Computed values

Compound & Space group & lab value & Method & Volume [Å³/atom] \\
\hline
La₄Ag₂PbGa intermetallic & R3̄m, #166 & - & PET-OMat-S (machine-learned potential) & 29.1 \\
tritungsten carbide & Pnma, #62 & - & r2SCAN & 13.0 \\
CoP4O11 & P21/c & volume 12.88 Å³/atom (diffraction) & r2SCAN+U & 13.2 \\
francium lanthanum zinc telluride (FrLaZnTe₃) & Cmcm, #63 & - & r2SCAN+rVV10 & 39.1 \\